Calculated properties

| Compound | Space group | Case | measured | Theory | Remark | Result |
|---|---|---|---|---|---|---|
| tetragonal O4RhZn2 | P4122 | - | - | DFT-r2SCAN | - | calculated band gap 0.00 eV |
| RbLa(NH2)4 | C2/c | - | - | DFT-r2SCAN | - | minimum N–H interatomic distance 1.02 Å; minimum La–N interatomic distance 2.50 Å; minimum Rb–N interatomic distance 3.08 Å |
| tetragonal CoGaHf4 | P4/mcc | - | - | DFT (LDA) | - | calculated band gap 0.00 eV |
| tetragonal Al5MoTi2 | P4/mmm | point defect v_Mo[0], 32-atom supercell, elemental reference states | - | DFT-HSE06 | doubtful: it includes the strain energy of another functional's geometry | defect formation energy 0.68 eV |
| Cs3PbHg2F9 | P-3m1 | - | - | r2SCAN shifted to the HSE06 gap | - | zero-frequency electronic refractive index 1.71; high-frequency relative permittivity 2.91; RI at 589 nm 1.75; long-wavelength Δn 0.007; 589 nm birefringence 0.011; νd 21 |
| monoclinic ordered Sn0.5Ge0.5Te | Pm | valence-band holes | - | r2SCAN + SOC | The undoped crystal's own electrons and holes change the coefficient by 10 μV/K or more up to 10¹⁸ per cm³ at 300 K, up to 10¹⁹ at 600 K and up to 10¹⁹ at 900 K, and the second set's often at heavier doping and lower temperature too. Those values hang on the gap, and on giving electrons and holes the same relaxation time. r2SCAN usually makes a gap too narrow. HSE06 gives these bands a gap of 0.16 eV | S (600 K, doping 1e+19 cm⁻³) 243 μV K⁻¹; S (600 K, doping 1e+20 cm⁻³) 176 μV K⁻¹; S (600 K, doping 1e+21 cm⁻³) 62 μV K⁻¹ |
| orthorhombic CPbV3 | Cmcm | - | - | DFT (LDA) | - | DOS within ~0.2 eV of EF 0.704 states/eV per atom |
| tetragonal Cs4Np3O12Tl | I4/mmm | - | - | r2SCAN+U | - | minimum Np–O interatomic distance 1.83 Å; minimum Tl–O interatomic distance 2.63 Å; minimum Cs–O interatomic distance 3.17 Å |
| rhombohedral As3CsHf2O12 | R-3c | - | - | DFT-r2SCAN | - | electron Fröhlich coupling constant 2.69; polaronic binding energy of a conduction electron 164 meV; polaron-renormalized electron effective mass 0.95 mₑ; Fröhlich α (holes) 8.59; mean LO phonon frequency ωLO 59 meV |
| monoclinic Ag2Br6PbSn | Cm | - | - | DFT-HSE06 | - | calculated band gap 3.52 eV |
| tetragonal SrTe2 | I4/mcm | - | - | DFT-HSE06 | - | calculated lowest direct bandgap 2.05 eV |
| Ca3MgSe4 | P4/mmm | holes | - | HSE06 + SOC | - | S (600 K, doping 1e+18 cm⁻³) 576 μV K⁻¹; S (600 K, doping 1e+19 cm⁻³) 379 μV K⁻¹; S (600 K, doping 1e+20 cm⁻³) 192 μV K⁻¹; S (600 K, doping 1e+21 cm⁻³) 54 μV K⁻¹ |
| Ag on In2AsP(001) | - | - | - | r2SCAN with HSE06 band edges | this method failed a lab check: a barrier's change between two contacts on one III–V crystal; this method failed a lab check: a barrier's change between two nitrides or other such compounds on Si or Ge | electron barrier height -0.0267 eV; hole barrier height 0.777 eV |
| Ca4CuIn3 | P4/mmm | - | - | DFT-r2SCAN | - | color coordinate L* 80; a* (CIELAB colour) 6; CIELAB b* 4; chroma (C*ab) 7 |
| tetragonal Ba2CrO6W | I4/mmm | - | - | DFT-HSE06 | - | largest sphere-integrated Cr moment magnitude 3.07 Bohr magnetons |
| silicon-I | - | P_Si–O_i | - | DFT-HSE06 | - | binding energy (energy cost of separating the pair) for Fermi energy at the valence band edge 0.23 eV; binding energy (energy cost of separating the pair) for Fermi energy at mid-gap 0.23 eV; binding energy (energy cost of separating the pair) for Fermi energy at the conduction band edge 0.23 eV; binding energy (energy cost of separating the pair) for neutral pair from neutral constituents 0.23 eV |
| triclinic KNa2P3O6N3H3·2H2O | P-1 | - | - | DFT-r2SCAN | - | band gap pressure coefficient 135 meV/GPa; calculated V(dE_g/dV) -4.29 eV; calculated change in the smallest direct energy gap per unit volumetric strain -4.33 eV; bulk modulus of elasticity 31.8 GPa |
| orthorhombic AsCu3Se4 | Pmn21 | - | AsCu3Se4 (I-42m): formation enthalpy -146.3 kJ/mol (powder, 298 K, EMF) | DFT-PBEsol | - | ΔEf -0.12 eV atom⁻¹ |
| orthorhombic As2GeHf3 | Immm | - | - | DFT-r2SCAN | - | shear modulus G 72.9 GPa; elastic modulus 184 GPa; Poisson's ratio 0.26; density 10.6 g/cm³; bulk modulus of elasticity 130 GPa; A^U 1.5 |
| MnPt3Ga | C2/c | - | - | DFT-r2SCAN | - | maximum spin moment within an atomic sphere 3.93 Bohr magnetons |
| rhombohedral AtBiCa2 | R-3m | - | - | r2SCAN+rVV10 shifted to the HSE06 gap | - | zero-frequency electronic refractive index 2.73; high-frequency relative permittivity 7.47; RI at 589 nm 3.40; long-wavelength Δn 0.039; 589 nm birefringence 0.115; direct absorption edge (α = 1 μm⁻¹) 1.49 eV |
| triclinic CuF8HgNa2 | P-1 | - | - | DFT-r2SCAN | - | ΔEf -1.99 eV atom⁻¹ |
| Pd8SbTe2 | C2/m | - | - | DFT-r2SCAN | - | ΔEf -0.32 eV atom⁻¹ |
| tetragonal F4NaTb | I41/amd | - | - | DFT-r2SCAN | - | in-plane (ab) hole effective mass 4.5 mₑ; hole effective mass along the c axis 1.9 mₑ |